{"compound": "half-Heusler LiInSi", "method": "r²SCAN", "volume [Å^3/atom]": 20}
{"compound": "BaCdAsH", "space_group": "P3m1", "method": "r²SCAN", "volume [Å^3/atom]": 23}
{"compound": "YPtCd2", "space_group": "Pnma", "method": "r²SCAN", "volume [Å^3/atom]": 22}
{"compound": "α-titanium", "system": "biaxial ε∥ = -0.8%, (0001) plane", "method": "GGA-PBEsol", "volume [Å^3/atom]": 17, "measured": "unstrained Ti (P63/mmc): volume = 17.66 Å³/atom (diffraction)"}
{"compound": "Al1 O6 Ru1 Sr2", "space_group": "I4/mmm, no. 139", "method": "r²SCAN", "volume [Å^3/atom]": 11}
{"compound": "half-Heusler ScNiSb", "method": "PET-OMat-S (machine-learned potential)", "volume [Å^3/atom]": 19}
{"compound": "Mg2 Tl1", "space_group": "P-62m, no. 189", "method": "r²SCAN", "volume [Å^3/atom]": 23}
{"compound": "Ge1 Ni2 Zr1", "space_group": "P6₃/mmc, no. 194", "method": "r²SCAN", "volume [Å^3/atom]": 14}
{"compound": "Cs9Cr2P4H5", "space_group": "C2/m", "method": "r2SCAN+rVV10", "volume [Å^3/atom]": 32}
{"compound": "N2 Nb1 V1", "space_group": "P-6m2, no. 187", "method": "AM05", "volume [Å^3/atom]": 10}
{"compound": "AuHgGaP2", "space_group": "I212121", "method": "r²SCAN", "volume [Å^3/atom]": 20}
{"compound": "Cs9 Ni8 O17", "space_group": "Cm, no. 8", "method": "r2SCAN+U", "volume [Å^3/atom]": 23}
{"compound": "Nb3 S8 Sc1", "space_group": "P-3m1, no. 164", "method": "r²SCAN", "volume [Å^3/atom]": 21}
{"compound": "Al1 Ba2 O6 Ru1", "space_group": "Fm-3m, no. 225", "method": "r²SCAN", "volume [Å^3/atom]": 12}
{"compound": "rocksalt potassium iodide", "method": "GGA-PBE", "volume [Å^3/atom]": 46, "measured": "volume = 43.78 Å³/atom (diffraction)"}
{"compound": "IrSbAs", "space_group": "P21/c", "method": "r²SCAN", "volume [Å^3/atom]": 20}
{"compound": "Cr2 Na1 O8 Y1", "space_group": "I-4m2, no. 119", "method": "r²SCAN", "volume [Å^3/atom]": 13}
{"compound": "rocksalt lithium fluoride", "method": "r²SCAN", "volume [Å^3/atom]": 8, "measured": "volume = 8.17 Å³/atom (diffraction)"}
{"compound": "Mn5 O8", "space_group": "Imm2, no. 44", "method": "r2SCAN+U", "volume [Å^3/atom]": 11, "measured": "Mn5 O8 (C2/m): volume = 10.42 Å³/atom (diffraction)"}
{"compound": "Al3 Li3 S2 Se4", "space_group": "Fdd2, no. 43", "method": "r2SCANh", "volume [Å^3/atom]": 22}
{"compound": "Mn1 Te2 Tl1", "space_group": "P6₃/mmc, no. 194", "method": "r²SCAN", "volume [Å^3/atom]": 29}
{"compound": "c-boron phosphide", "system": "at p = 2 GPa", "method": "PBE+D4", "volume [Å^3/atom]": 11, "measured": "BP (F-43m) at ambient pressure: volume = 11.68 Å³/atom (diffraction)"}
{"compound": "F6 Ge2 Ti1", "space_group": "C2/m, no. 12", "method": "r2SCAN+D4", "volume [Å^3/atom]": 16}
{"compound": "C3 N2 Ti3 W2", "space_group": "I4/mmm, no. 139", "method": "r²SCAN", "volume [Å^3/atom]": 10}
{"compound": "ZB gallium arsenide", "system": "at p = 6 GPa", "method": "GGA-PBE", "volume [Å^3/atom]": 22, "measured": "GaAs (F-43m) at ambient pressure: volume = 22.59 Å³/atom (diffraction)"}
{"compound": "ordered Mg₂Sn₀.₂₅Ge₀.₇₅", "space_group": "Pm-3m, no. 221", "method": "GGA-PBEsol", "volume [Å^3/atom]": 22}
{"compound": "CoC4N3", "space_group": "R-3c", "method": "r²SCAN", "volume [Å^3/atom]": 11}
{"compound": "Cd1 Lu1 Sb1 Te1", "space_group": "P3m1, no. 156", "method": "HSE", "volume [Å^3/atom]": 32}
{"compound": "CsCl-type LiHg", "space_group": "Pm-3m, no. 221", "method": "GGA-PBE", "volume [Å^3/atom]": 19, "measured": "volume = 17.76 Å³/atom (diffraction)"}
{"compound": "Eu1 Rh1 Si3", "space_group": "I4mm, no. 107", "method": "r²SCAN", "volume [Å^3/atom]": 17}
{"compound": "Ba1 O5 Pd1 Y2", "space_group": "P4/mbm, no. 127", "method": "r²SCAN", "volume [Å^3/atom]": 14, "measured": "volume = 13.78 Å³/atom (diffraction)"}
{"compound": "Mg1 S2", "space_group": "Pa-3, no. 205", "method": "HSEsol", "volume [Å^3/atom]": 18}